Measured properties

## Ba4GeAs4 (P-43n, 72 atoms per cell, diffraction)
Measured results
conventional cell volume: 2416 Å³

## Na (bcc, Im-3m, 2 atoms per cell, 293 K)
Measured results
conventional cell volume: 78.51 Å³